PET-OMAD-S (machine-learned potential) run on Ga₄As₃P in P4̄3m finished: volume = 22.0 Å³/atom
PET-OMAD-S (machine-learned potential) run on TaSi₆CGe₆ in Cm finished: volume = 19.6 Å³/atom
LDA run on Pt₄S₇Te in R3m finished: volume = 20.6 Å³/atom
LAK run on ScAuAg in P4/mmm finished: volume = 19.6 Å³/atom
vdW-DF2 run on BeAl2O4 in Pnma finished: volume = 8.6 Å³/atom; vs lab value: volume 8.16 Å³/atom (diffraction)
HSE06 run on CsSnBr₃ in I4/mcm finished: volume = 39.8 Å³/atom
r2SCAN+rVV10 run on CsSrTaS₄ in P2₁/m finished: volume = 31.0 Å³/atom
PET-OMat-S+D3(BJ) (machine-learned potential) run on ZnGa₂SeS₃ in Cm finished: volume = 21.2 Å³/atom
r2SCAN run on Hf₂N₂S in Immm finished: volume = 16.6 Å³/atom
r2SCAN run on Eu4MgIn3 in R-3m finished: volume = 30.9 Å³/atom
r2SCAN+D4 run on CH₃SiNO in Pnma, P = 4 GPa finished: volume = 9.9 Å³/atom
HSEsol run on wurtzite BeS in P6₃mc, P = 3 GPa finished: volume = 13.7 Å³/atom